Values from experiment

Researchers measured Ag2NiCrF7 (Imma, 44 atoms per cell, powder) and found that its volume of the unit cell is 576.5 Å³, or 13.10 Å³ per atom.
Researchers measured H4CSN2 (P21/c, Z = 4, diffraction) and found that its volume of the unit cell is 380.2 Å³, or 11.88 Å³ per atom.
Researchers measured Sr2VO4 (tetragonal, I4/mmm, Z = 2, polycrystal, powder X-ray diffraction) and found that its volume of the unit cell is 184.8 Å³, or 13.20 Å³ per atom.
When BaSe (rock salt, Fm-3m, 8 atoms per cell) is measured, the volume of the unit cell is 286.2 Å³, or 35.77 Å³ per atom.
When Yb2Fe17 (Th2Ni17 type, P63/mmc, 38 atoms per cell) is measured, the volume of the unit cell is 505.8 Å³, or 13.31 Å³ per atom.
Researchers measured CoO (rock salt, Fm-3m, Z = 4) and found that its volume of the unit cell is 78.4 Å³, or 9.80 Å³ per atom.
Researchers measured C20H8NiS12 (P-1, 41 atoms per cell, diffraction) and found that its volume of the unit cell is 577.2 Å³, or 14.08 Å³ per atom.
Researchers measured H8C3N2O (P21/c, 56 atoms per cell, 297 K, diffraction) and found that its volume of the unit cell is 508.5 Å³, or 9.08 Å³ per atom.